Benchmark for BaSiO3 (P212121)

Density. Calculations give 4.476 g/cm³ with PBEsol, 4.38 g/cm³ with HSE06, 4.46 g/cm³ with r²SCAN0, 4.28 g/cm³ with PBE, 4.41 g/cm³ with r2SCAN and 4.49 g/cm³ with r²SCAN+rVV10. In the lab it is 4.399 g/cm³ (orthorhombic, 298 K), 4.4 g/cm³ (given as specific gravity) and 4.44 g/cm³.

Static dielectric constant. Calculations give 12.52 with PBEsol, 11.6 with r²SCAN0 and 12.3 with r2SCAN. Measurements give 11.1 (polycrystal, 92.4% dense, Hakki-Coleman resonator).

Heat capacity at 300 K. Calculations give 89.5 J/(K mol BaSiO3) with r2SCAN. In the lab it is 90 J/(mol K) (heat capacity, 298 K, National Bureau of Standards tables value) and 89.75 J/(mol K) (heat capacity, 296.17 K).